[PBEsol+DMFT] Ba₂Ni₂In (R-3m): Sommerfeld constant = 10.720 mJ/(mol K²)
[PBEsol+DMFT] ScZrRuIn (P4mm): Sommerfeld constant = 0.900 mJ/(mol K²)
[PBEsol+DMFT] Cr₂Ru₃Rh₃Zn₄ (Pmmm): Sommerfeld constant = 50.33 mJ/(mol K²)
[PBEsol+DMFT] RhPt₇ (Fm-3m): Sommerfeld constant = 40.472 mJ/(mol K²)
[PBEsol+DMFT] SrRuO₃ (P6₃mc), at 15 GPa: Sommerfeld constant = 19.270 mJ/(mol K²); vs experiment: SrRuO3 (Pnma): Sommerfeld coefficient 30 mJ/(mol K²) (from 1 to 7 K, by relaxation calorimetry, on a polycrystal)
[PBEsol+DMFT] PtTi (P2₁3): Sommerfeld constant = 6.092 mJ/(mol K²)
[PBEsol+DMFT] AuNiSb₂ (P-3m1): Sommerfeld constant = 4.432 mJ/(mol K²)
[PBEsol+DMFT] Sc₄ZrFe₅ (P4/mmm), at 6 GPa: Sommerfeld constant = 81.01 mJ/(mol K²)
[PBEsol+DMFT] Sr₄Ti₄O₁₁ (Pmm2): Sommerfeld constant = 27.55 mJ/(mol K²)
[PBEsol+DMFT] BaPd₃O₄ (Pm-3n): Sommerfeld constant = 4.792 mJ/(mol K²)
[PBEsol+DMFT] Ba₄CuAgAu₂O₈ (I4/mmm), at 10 GPa: Sommerfeld constant = 19.38 mJ/(mol K²)
[PBEsol+DMFT] Ni₂CuIn₃ (P-3m1): Sommerfeld constant = 5.262 mJ/(mol K²)
[PBEsol+DMFT] Ba₂Nb₅O₉ (P4/mmm): Sommerfeld constant = 9.25 mJ/(mol K²)
[PBEsol+DMFT] TiFe (Cmmm): Sommerfeld constant = 6.374 mJ/(mol K²); vs experiment: TiFe (CsCl type, Pm-3m): Sommerfeld coefficient 0.18 mJ/(mol K²) (annealed)
[PBEsol+DMFT] Ni₂AuInSb (P3m1), (11-20)-oriented surface, 6.3 Å film: Sommerfeld constant = 11.380 mJ/(mol K²)
[PBEsol+DMFT] ZrNbMn₂ (P4/mmm): Sommerfeld constant = 12.736 mJ/(mol K²)
[PBEsol+DMFT] CoAuCuBi₃ (P-3m1), -1.6% biaxial strain in the (11-20) plane: Sommerfeld constant = 10.776 mJ/(mol K²)
[PBEsol+DMFT] CaCoNiGe2 (I-4m2), -3% biaxial strain in the (001) plane, other dimensions held: Sommerfeld constant = 11.525 mJ/(mol K²)
[PBEsol+DMFT] MoAlOF₂ (P4/mmm), on the lattice of MoInOF2: Sommerfeld constant = 31.220 mJ/(mol K²)
[PBEsol+DMFT] Ni₄Au₂Ag₃ (C2/m): Sommerfeld constant = 50.418 mJ/(mol K²)
[PBEsol+DMFT] Co5Al4Ge (P4/mmm), +0.5% uniaxial strain along [001]: Sommerfeld constant = 25.60 mJ/(mol K²)
[PBEsol+DMFT] TiTe₃Se (Ama2), on the lattice of HfTe3Se: Sommerfeld constant = 4.235 mJ/(mol K²)
[PBEsol+DMFT] Ti₃C₂Ge MAX phase: Sommerfeld constant = 5.916 mJ/(mol K²); vs experiment: Sommerfeld coefficient 6.42 mJ/(mol K²) (MAX phase, low-temperature heat capacity)
[PBEsol+DMFT] CaTi₂Ga₄ (I4/mmm): Sommerfeld constant = 20.195 mJ/(mol K²)
[PBEsol+DMFT] Mn (P6₃/mmc), at 10 GPa, started as P63/mmc: Sommerfeld constant = 4.388 mJ/(mol K²); vs experiment: Mn (I-43m) at ambient pressure: Sommerfeld coefficient 14 mJ/(mol K²) (low-temperature calorimetry)
[PBEsol+DMFT] D019 Ti₃In, (10-10)-oriented surface, 5.1 Å film: Sommerfeld constant = 10.592 mJ/(mol K²)
[PBEsol+DMFT] Ti₂Co₂Pd₂GaAl (P-4m2): Sommerfeld constant = 34.792 mJ/(mol K²)
[PBEsol+DMFT] ZrTiSi (I4/mmm): Sommerfeld constant = 8.259 mJ/(mol K²)
[PBEsol+DMFT] Ti3Si (Cmcm): Sommerfeld constant = 8.912 mJ/(mol K²)
[PBEsol+DMFT] L21 TiFe₂Al: Sommerfeld constant = 20.244 mJ/(mol K²)
[PBEsol+DMFT] Ti₃HfCN₃ (I4mm): Sommerfeld constant = 7.760 mJ/(mol K²)
[PBEsol+DMFT] MnFe₃Si₄ (R3), +0.8% biaxial strain in the (0001) plane: Sommerfeld constant = 29.528 mJ/(mol K²)